Task: estimate the r2SCAN+rVV10 result for C₂₆H₁₈N₆O₁₂ in P1̄, no. 2.
Answer: mean electron mass 11.00 electron masses

Task: estimate the r2SCAN result for SrPt₂CuGa in I4̄m2, no. 119.
Answer: reflectance (450 nm) 50 %, reflectance (550 nm) 50 %, reflectance (633 nm) 50 % and reflectance (650 nm) 50 %

Task: estimate the r2SCAN result for CeZn2Ga2 in I4/mmm.
Answer: colour CIELAB (L*) 80, colour CIELAB (a*) -1, colour CIELAB (b*) 0.00 and colour CIELAB (C*) 1

Task: estimate the AM05 result for the Ca_{Na} defect in double perovskite NaLa₂RuO₆ (sublattice concentration 1/4) (remark: not the ground state; doubtful: it includes the strain energy of another functional's geometry).
Answer: substitution energy -2.61 eV

Task: estimate the r2SCAN+rVV10 with HSE06 band edges result for F on O's site in WO(P2O7) in C2/m (site 4i at 0.01 0 0.76) (remark: further charges may be stable; Its formation energy is below zero at every Fermi level, so either the crystal takes up this defect in bulk, or a competing phase that would limit it isn't listed).
Answer: emission width at 300 K (hole capture at charge 0) 0.72 eV

Q: What does SevenNet-l3i5 (machine-learned potential) give for Ti2NiSi in P4/mmm?
A: The shear modulus (Hill average) is 52.91 GPa, the Young's modulus (Hill average) is 142.6 GPa, the elastic constant C11 is 184.3 GPa, the elastic constant C12 is 112.6 GPa, the elastic constant C13 is 148.8 GPa and the elastic constant C33 is 274.5 GPa.

Q: What does HSE06 give for the Geᵢ defect in orthorhombic magnesium germanium nitride?
A: The transition level above valence band (+2/0) is 2.98 eV and the transition level below conduction band (+2/0) is 1.16 eV.

Task: estimate the r2SCAN+rVV10 result for RuIrNiAl₃ in P4mm, no. 99.
Answer: density of states within about 0.2 eV of the Fermi level 0.249 states/eV per atom, Drude plasma energy (mean over directions) 4.679 eV, Drude plasma energy (in the basal plane) 4.974 eV, Drude plasma energy (along c) 4.023 eV, resistivity times mean free path, ρλ (mean over directions) 15.41 10⁻¹⁶ Ω m² and resistivity times mean free path, ρλ (in the basal plane) 12.68 10⁻¹⁶ Ω m²

Task: estimate the r2SCAN result for amorphous GaLaO3 on 4H-SiC (remark: a learned potential made the glass).
Answer: insulator density 5.607 g/cm³ and insulator's optical permittivity 3.736

Q: What does HSE06 give for AgAlTe2 in I-42d?
A: The computed least direct gap is 2.12 eV, the computed band gap with spin-orbit coupling is 1.92 eV and the computed least direct gap with spin-orbit coupling is 1.92 eV.
As measured, it has a band gap of 2.27 eV (chalcopyrite, 300 K) and a band gap of 2.27 eV (300 K, room-temperature measurement quoted from Tell et al.).

Task: estimate the r2SCAN result for Sc₄HfN₄ in R3̄m, no. 166.
Answer: electrons per atom (filled shells, Sc 3d) 1.6, band centre from the Fermi level (filled shells, Sc 3d) -3.17 eV, electrons per atom (filled shells, Hf 5d) 2.2, band centre from the Fermi level (filled shells, Hf 5d) -4.84 eV, electrons per atom (filled shells, N 2p) 4.2 and band centre from the Fermi level (filled shells, N 2p) -4.64 eV

Task: estimate the HISS result for LaCu2Si in R-3m (on the lattice of LaNi2Si) (remark: without LO-TO splitting).
Answer: top optical phonon 373 cm⁻¹

Q: What does PET-OMAD-S (machine-learned potential) give for gamma-Ge3N4 in Fd-3m (-1% uniaxial strain along [001])?
A: The lowest optical phonon at the zone centre (negative if imaginary) is 143.2 cm⁻¹.

Task: estimate the r2SCAN+rVV10 result for K4Y3SbSe8 in R-3m.
Answer: highest phonon frequency 229 cm-1, highest longitudinal phonon frequency at gamma 229 cm-1, mean phonon frequency 127 cm-1, Debye temperature of the mean phonon frequency 244 K, widest phonon gap 0 cm-1 and zero point energy 23.7 meV/atom

Q: What does PBEsol, with the gap widened to HSE06's give for AgCd₂InS₄ in I4̄2m, no. 121?
A: The electronic permittivity with the gap widened to HSE06's is 5.8 and the static permittivity with the gap widened to HSE06's is 9.2.

Q: What does r2SCAN+U give for MgCrV(PO₄)₂(OH)₂ in P1̄, no. 2?
A: The energy above hull is 0.0 meV/atom and the density is 3.33 g/cm³.

Task: estimate the r2SCAN result for Y2MgCu2 in Cmmm (remark: metallic, and in good metals electrons carry most of the heat).
Answer: bulk over shear modulus 3.03, longitudinal sound speed 4.13 km/s, transverse sound speed 1.98 km/s, mean sound speed 2.22 km/s, Debye temperature 237 K and minimum lattice thermal conductivity 0.57 W/(m K)

Q: What does HSE06 with spin–orbit coupling give for positive charge carriers (holes) in Mg₃MoN₄ in C2/m, no. 12?
A: The highest power factor over relaxation time (300 K) is 4.5 ×10¹⁰ W/(m K² s), the highest power factor over relaxation time (600 K) is 12 ×10¹⁰ W/(m K² s) and the highest power factor over relaxation time (900 K) is 21 ×10¹⁰ W/(m K² s).

Task: estimate the r2SCAN result for KSr₃Ti₂Ta₂O₁₂ in R3̄m, no. 166.
Answer: volume 12.5 Å³ per atom

Q: What does r2SCAN give for BaSr2WN4 in Pbca?
A: The energy above hull is 0.0 meV/atom, the cohesive energy is 5.29 eV/atom, the density is 5.95 g/cm³ and the formation energy with spin-orbit coupling is -1.192 eV/atom.

Task: estimate the TASK result for ordered Mg₀.₈Zn₀.₂O in R3̄m, no. 166.
Answer: mean electron mass 0.50 electron masses

Task: estimate the r2SCAN result for Zr₃NbAl₁₂ in P4mm, no. 99.
Answer: unscreened plasma energy of free electrons 3.84 eV, least unscreened plasma energy over polarisations 2.75 eV, lowest plasmon 16.67 eV, sunlight absorbed by an opaque piece 44 %, daylight through a 10 nm film 18 % and width of hyperbolic range 0.00 eV

Task: estimate the HSE06 result for the Cl_{O} defect in CaO₂ (calcium dioxide) in C2/c, no. 15.
Answer: transition level above valence band (+1/0) 1.59 eV, transition level below conduction band (+1/0) 3.71 eV, transition level above valence band (0/-1) 2.02 eV and transition level below conduction band (0/-1) 3.28 eV

Q: What does r2SCAN+U give for FeCO₃ (ferrous carbonate) in C2/c, no. 15?
A: The field gradient Vzz (Fe) is 18.7 ×10²¹ V/m², the field gradient's asymmetry (Fe) is 0.26, the field gradient Vzz (C) is 2.95 ×10²¹ V/m² and the field gradient's asymmetry (C) is 0.06.

Q: What does r2SCAN give for Zr2AgAl3 in R-3m?
A: The shear modulus is 78.0 GPa, the Young's modulus is 193 GPa, the Poisson ratio is 0.24, the density is 5.74 g/cm³, the hydrostatic bulk modulus is 121 GPa and the universal anisotropy index is 0.06.

Task: estimate the r2SCAN result for a (210)-oriented surface of IrSbTe in P2₁3, no. 198.
Answer: surface energy 1.32 J/m²

Task: estimate the r2SCAN result for CsK₃As₂O₅ in Cm, no. 8.
Answer: electron density of states mass 1.5 m_e, effective density of conduction states at 300 K 4.5e+19 per cm³, distance to the next conduction band 0.29 eV, hole mass 3.4 m_e, hole density of states mass 3.8 m_e and effective density of valence states at 300 K 1.9e+20 per cm³

Task: estimate the r2SCAN+rVV10 shifted to the HSE06 gap result for RbGd₂AgS₄ in Cmcm, no. 63.
Answer: refractive index at 589 nm (along a) 2.56, refractive index at 589 nm (along b) 2.47 and refractive index at 589 nm (along c) 2.58

Q: What does r2SCAN+rVV10 give for Bi₂GeSe₄ in R3m, no. 160?
A: The energy above hull is 47 meV/atom, the cohesive energy is 3.19 eV/atom, the density is 7.01 g/cm³ and the formation energy with spin-orbit coupling is -0.270 eV/atom.

Q: What does r2SCAN+rVV10 give for cubic BaSnO₃ (110) with a tetragonal TiAl (110) overlayer, fit 2 (remark: this method failed a lab check: work of separation)?
A: The work of separation is 2.55 J/m².

Task: estimate the r2SCAN+rVV10 shifted to the HSE06 gap result for C₂₀H₁₀F₈O₄ in P1̄, no. 2.
Answer: refractive index at long wavelengths 1.75, electronic permittivity 3.07, refractive index at 589 nm 1.82, birefringence at long wavelengths 0.242, birefringence at 589 nm 0.318 and Abbe number 12

Q: What does r2SCAN give for CrNb₃S₆ in P6₃22, no. 182?
A: The net moment is 0.30 μB per atom.
In the lab, CrNb3S6 (P6322) shows a saturation moment per atom of 0.268 μB (sqrt3 x sqrt3 Cr-intercalated 2H-NbS2, single crystal, 2 K, M(H) magnetometry).